B2 NiAl: theory against experiment

### C44
| source | value | notes |
|---|---|---|
| PET-OMAD-S (machine-learned potential) | 113.2 GPa | calculated |
| vdW-DF3-opt2 | 118 GPa | calculated |
| HSE06 | 120 GPa | calculated |
| PBE+D3 | 132 GPa | calculated |
| PBEsol | 128.3 GPa | calculated |
| HSEsol | 129 GPa | calculated |
| r2SCAN | 135 GPa | calculated |
| PBE0 | 120 GPa | calculated |
| PBE | 117.7 GPa | calculated |
| LDA | 134.3 GPa | calculated |
| PET-OMat-S (machine-learned potential) | 119.8 GPa | calculated |
| optB86b-vdW | 119 GPa | calculated |
| rSCAN | 130.8 GPa | calculated |
| PW91 | 114.9 GPa | calculated |
| experiment | 116.8 GPa | single crystal |
| experiment | 112 GPa | B2, single crystal, 298 K |

### Shear modulus
| source | value | notes |
|---|---|---|
| BEEF-vdW | 72.4 GPa | calculated |
| LAK | 78.3 GPa | calculated |
| OFR2 | 79.6 GPa | calculated |
| r2SCAN+D3 | 89.5 GPa | calculated |
| CHGNet 0.3.0 (machine-learned potential) | 22.52 GPa | calculated |
| LDA | 83.09 GPa | calculated |
| PBEsol | 79.04 GPa | calculated |
| BLYP | 57.8 GPa | calculated |
| PET-MAD-S 1.6 (machine-learned potential) | 73.94 GPa | calculated |
| PBE0 | 89.5 GPa | calculated |
| HSE06 | 82.5 GPa | calculated |
| SevenNet-0 (machine-learned potential) | 35.28 GPa | calculated |
| HSEsol | 88.4 GPa | calculated |
| r2SCAN | 84.08 GPa | calculated |
| experiment | 70 GPa | single crystal, aggregate average of measured single-crystal constants |
| experiment | 71.5 GPa | B2, 298 K |

### Volume
| source | value | notes |
|---|---|---|
| optB86b-vdW | 11.91 Å³/atom | calculated |
| PBEsol | 11.73 Å³/atom | calculated |
| LDA | 11.38 Å³/atom | calculated |
| PBE0 | 11.76 Å³/atom | calculated |
| r2SCAN+D3 | 11.55 Å³/atom | calculated |
| CHGNet 0.3.0 (machine-learned potential) | 12.02 Å³/atom | calculated |
| vdW-DF-cx | 11.82 Å³/atom | calculated |
| rVV10+SOC | 12.17 Å³/atom | calculated |
| r2SCAN+rVV10 | 11.66 Å³/atom | calculated |
| HSE06+D3 | 11.24 Å³/atom | calculated |
| r2SCAN | 11.72 Å³/atom | calculated |
| revPBE+D3 | 11.46 Å³/atom | calculated |
| PBE | 12.11 Å³/atom | calculated |
| TPSS | 11.82 Å³/atom | calculated |
| experiment | 11.96 Å³/atom | diffraction |

### Entropy at 300 K
| source | value | notes |
|---|---|---|
| PBE | 53.5 J/(K mol NiAl) | calculated |
| r2SCAN | 49.74 J/(K mol NiAl) | calculated |
| LDA | 50.54 J/(K mol NiAl) | calculated |
| PET-OMAD-S (machine-learned potential) | 52.9 J/(K mol NiAl) | calculated |
| PBEsol | 51.3 J/(K mol NiAl) | calculated |
| experiment | 54.1 J/(mol K) | standard entropy, cubic, 298 K |
| experiment | 12.93 cal/(mol K) | standard entropy, CsCl type, 298 K |

### Lattice thermal conductivity at 300 K
| source | value | notes |
|---|---|---|
| r2SCAN | 19 W/(m K) | calculated |
| experiment | 76 W/(m K) | thermal conductivity, B2, 298 K |

### Bulk modulus
| source | value | notes |
|---|---|---|
| PBE | 159.5 GPa | calculated |
| PBE0 | 172 GPa | calculated |
| HSE06 | 172 GPa | calculated |
| LDA | 185.4 GPa | calculated |
| BEEF-vdW | 157 GPa | calculated |
| rVV10 | 161 GPa | calculated |
| PBEsol | 173.5 GPa | calculated |
| PET-OMat, Reuss's bound at 300 K, on a structure that the potential relaxed and DFT didn't | 149 GPa | calculated |
| PET-MAD, Reuss's bound at 300 K, on a structure that the potential relaxed and DFT didn't | 135 GPa | calculated |
| PET-MAD-S 1.6 (machine-learned potential) | 144.1 GPa | calculated |
| CHGNet 0.3.0 (machine-learned potential) | 159.2 GPa | calculated |
| RPA, on the r2SCAN structure | 152 GPa | calculated |
| B3LYP | 158 GPa | calculated |
| r2SCAN | 178 GPa | calculated |
| experiment | 166 GPa | - |
| experiment | 158 GPa | - |